Calculated properties

- rutile stannic oxide [P4₂/mnm, no. 136], Se_{O} center: r2SCAN with HSE06 band edges emission FWHM at 300 K for hole capture in charge state 0 0.48 eV
- Ti₂HfN₃ [Immm, no. 71]: DFT-HSE06 lowest optical-branch frequency at the BZ center (negative for an imaginary mode) 157.4 cm⁻¹
- Ti₅Sn [Cmmm, no. 65]: DFT-r2SCAN calculated band-gap energy 0.00 eV
- Ca₂₁Ta₁₀Te₄₁ [C2/m, no. 12], no spin: DFT-r2SCAN calculated density 5.80 g/cm³, cohesive energy 4.26 eV atom⁻¹, density of states at the Fermi level 0.194 per eV per atom
- YbAgSb [Pnma, no. 62]: DFT-r2SCAN reflectivity at 450 nm 49 %, reflectivity at 550 nm 44 %, reflectivity at 633 nm 41 %, reflectivity at 650 nm 40 %
- chromium diboride [P6₃/mmc, no. 194]: DFT-r2SCAN electric field gradient Vzz at Cr -4.07 ×10²¹ V/m², η of the EFG at Cr 0.00, magnitude of CQ(Cr) 14.8 MHz, position of the highest-frequency peak in the chromium NQR spectrum 7.38 MHz
- CuAu₂F₈ [P2₁/c, no. 14], (010) surface, F termination above Au, from the bulk band edges: DFT-r2SCAN surface EA 8.16 eV
- RbAuI₆ [P1̄, no. 2]: r2SCAN+rVV10 hull distance 6 meV/atom, cohesive energy 2.14 eV atom⁻¹, calculated density 5.30 g/cm³, formation energy with SOC -0.463 eV atom⁻¹
- MgNi5 [Cmmm]: DFT-PBEsol volume per atom 11.2 Å3/atom
- film of cubic NiMnSb(111) on rhombohedral KDyS₂(0001): r2SCAN+rVV10 (remark: this method failed a lab check: work of separation) separation work 0.33 J m⁻²
- trivanadium heptaoxide [C2/c, no. 15]: r2SCAN+U elastic shear modulus 50 GPa, E-modulus 125 GPa
- calcium indium oxide [Cmcm, no. 63]: r2SCAN shifted to the HSE06 gap direct optical absorption onset E_onset at 1 μm⁻¹ 3.66 eV, calculated energy difference ΔE (absorption onset minus band gap) 0.48 eV, direct optical absorption onset E_onset at 10 μm⁻¹ 4.57 eV, linear absorption coefficient (direct transitions, 589 nm) 0.00 per μm, maximum theoretical PV efficiency for a 0.5-micrometer-thick absorber (direct absorption only) 0.7 %
- Ca5Pd2Sb [I4/mcm]: DFT-r2SCAN unscreened free-electron (Drude) plasma energy 2.29 eV, smallest eigenvalue of the unscreened plasma frequency tensor 1.88 eV, lowest plasmon frequency 10.68 eV, solar absorptance at zero transmittance 52 %, daylight transmittance of a 10 nm film 45 %, bandwidth of hyperbolic dispersion 0.00 eV
- Ag9GaAl2 [P4/mmm]: DFT-r2SCAN ⟨V_Bader⟩(Ag) 17.9 Å3, ⟨V_Bader⟩(Ga) 15.6 Å3, ⟨V_Bader⟩(Al) 11.9 Å3
- Rb2Se2O7 [C2/c]: DFT-r2SCAN bulk modulus 22 GPa
- hafnium diantimonide [Pnma, no. 62]: DFT-PBEsol volume per atom 23.2 Å3/atom [lab value: HfSb2 (Pnnm): volume = 24.00 Å³/atom (diffraction)]
- Y₂NiPt₄Al₃ [P4̄m2, no. 115]: DFT-r2SCAN electric field gradient Vzz at Y 4.62 ×10²¹ V/m², η of the EFG at Y 0.14, electric field gradient Vzz at Ni -2.89 ×10²¹ V/m², η of the EFG at Ni 0.00, magnitude of CQ(Ni) 11.3 MHz, position of the highest-frequency peak in the nickel NQR spectrum 5.65 MHz
- Ce₃MgAlS₇ [P6₃, no. 173]: DFT-r2SCAN enthalpy of formation -2.08 eV atom⁻¹
- K2SrPbI6 [Fm-3m]: DFT-HSE06 calculated smallest direct gap 3.919 eV, hole effective mass (harmonic mean over directions) 0.894 mₑ
- TaPd₈Al₂ [Immm, no. 71]: DFT-r2SCAN (remark: metallic, and in good metals electrons carry most of the heat) B/G ratio 2.58, compressional wave velocity 5.03 km s⁻¹, transverse elastic wave velocity vt 2.54 km s⁻¹, mean acoustic wave velocity 2.85 km s⁻¹, Debye temperature 343 K, minimum lattice thermal conductivity κ_min 0.92 W m-1 K-1
- Zr₂PtNiGe₂ [R3m, no. 160]: MACE-MPA-0 (machine-learned potential) (remark: without LO-TO splitting) highest phonon wavenumber at q = 0 (without LO–TO splitting) 233 cm⁻¹
- Tl2SnTe5 [I4/mcm]: r2SCAN+rVV10 Bader partial charge averaged over Tl sites 0.50 e, Bader partial charge averaged over Sn sites 0.77 e, Bader partial charge averaged over Te sites -0.35 e
- Pb₂TmSbO₆ [C2/m, no. 12]: DFT-r2SCAN bulk modulus 151 GPa
- Cs3Rb3CdBr8 [R-3m]: r2SCAN+rVV10 hull distance 54 meV/atom, cohesive energy 2.99 eV atom⁻¹, calculated density 3.53 g/cm³
- CoCuSb₃ [P6₃mc, no. 186]: DFT-PBEsol near-Fermi-level density of states (DOS, window half-width ≈ 0.2 eV) 0.602 states/eV per atom
- Cs₂Na₂P₂S₆ [C2/m, no. 12]: DFT-HSE06 calculated direct gap Eg^dir 3.48 eV, calculated E_gap with SO coupling 3.44 eV
- PmAg₃Te₃ [R3̄, no. 148]: DFT-HSE06 (remark: 4f levels left out) calculated band-gap energy 1.69 eV
- Sr₃Rh₄Si₄ [Immm, no. 71]: DFT-r2SCAN interband ε2 at 0.5 eV 60, interband ε2 at 0.75 eV 42, interband ε2 at 1 eV 34, interband ε2 at 1.25 eV 26, interband ε2 at 1.5 eV 21, interband ε2 at 2 eV 14
- TaW₂Mo [F4̄3m, no. 216]: DFT-r2SCAN volume per atom 16.2 Å3/atom
- filled skutterudite LaRu₄Sb₁₂: SCAN C33 215 GPa, C44 45.0 GPa, C66 45.0 GPa
- Gd on CdS(000-1): DFT-r2SCAN interfacial energy γ -4.12 J m⁻²
- Mn₂TiV₃(PO₄)₆ [P1, no. 1]: r2SCAN+U elastic constant C44 60.2 GPa, elastic constant C55 55.5 GPa, elastic constant C66 60.9 GPa, elastic constant C14 -6.1 GPa, elastic constant C15 -2.1 GPa, elastic constant C16 0.7 GPa